First-principles data

- SnS (Amm2): r²SCAN+rVV10 Sn-5s N(EF) per eV per Sn atom 0.016, Sn-5p N(EF) per eV per Sn atom 0.033, S-3p N(EF) per eV per S atom 0.026
- NiAg2CuO4 (P2/m), under biaxial strain of +1% in the (001) plane: PBEsol+DMFT largest long-lived d-shell local moment in the paramagnetic state 1.774 μB, maximum short-time (τ = 0) d-shell moment 1.834 μB
- NiP (Pbca): r²SCAN (remark: without LO-TO splitting) top zone-centre optical mode 387 cm⁻¹
- Sr2FeRhO6 (R-3), 300 K: r²SCAN+U lattice heat conductivity 2.7 W/m-K, monoisotopic lattice thermal conductivity 2.7 W/m-K, polycrystalline lattice thermal conductivity (100 nm grain size) 2.5 W/m-K, lattice thermal diffusivity 0.94 mm²/s, constant-volume heat capacity 2.82 MJ/(m³ K), heat-capacity-weighted anharmonic linewidth (% of frequency) 4.0
- CaIr6Al12 (R-3m): r²SCAN volume 17 Å3/atom
- VB3 (C2/m): r²SCAN electron–phonon mass-enhancement parameter λ 0.21, relative contribution of the three lowest phonon branches to λ 21 %, superconducting transition temperature 0.00 K, Tc (anisotropic) 0.00 K, Sommerfeld constant γ including the electron-phonon factor (1 + λ) 2.2 mJ/(K² mol of formula units), N(EF) for both spins 0.19 per eV per atom
- SrAl4O7 (C2/c), neutral O vacancy, site 8f at 0.12 0.26 0.67, O-rich: r²SCAN formation energy of the unrelaxed defect 6.82 eV, change in total magnetization 0.0 μB
- hexagonal YMnO3 (P6_3cm): HSE06+D3 a-axis length 6.073 Å, lattice parameter c 11.350 Å; vs experiment: a = 6.142, c = 11.401 Å (hexagonal ferroelectric, 293 K, powder neutron diffraction)
- K2AuPuO6 (I4/mmm): r²SCAN effective mass of electrons 4.30 m_0
- Al4SbAs3 (P-43m), As-on-Al antisite: r²SCAN+rVV10 with HSE06 band edges full width at half maximum of the emission band at 300 K for hole capture at charge 0 0.21 eV
- Ta5GaGe2 (I4/mcm): r²SCAN E_form -0.4 eV/atom
- Cs2NdTbTe4 (P-3m1): r²SCAN+rVV10 shifted to the HSE06 gap (remark: 4f levels left out) calculated onset energy in excess of the band gap Eg 0.74 eV, photon energy at which the direct absorption coefficient reaches 10 μm⁻¹ 2.77 eV, direct-transition absorption coefficient α(589 nm) 0.00 per μm, theoretical maximum power conversion efficiency of a 0.5 μm thick solar cell from direct absorption 6.7 %
- AgAuO2 (Pmmm): r²SCAN E_form -0.2 eV/atom
- stronadelphite (Sr5(PO4)3F), free holes: r²SCAN + SOC (remark: The holes are so heavy that they may hop rather than move in bands, which the calculation assumes) thermopower S with 1e+18 carriers/cm³ at 600 K 813 μV/K, thermopower S with 1e+19 carriers/cm³ at 600 K 614 μV/K, thermopower S with 1e+20 carriers/cm³ at 600 K 416 μV/K, thermopower S with 1e+21 carriers/cm³ at 600 K 218 μV/K
- MgNpS3 (P21/m): HSE06 calculated band gap Eg 1.1 eV
- CaCdSi2N4 (I-4), on the lattice of CaZnSi2N4: PBEsol minimum optical phonon frequency ω_min at the Γ point (imaginary modes negative) 155.1 cm⁻¹, average ε∞ 5.406, long-wavelength refractive index n∞ averaged over polarisation directions 2.325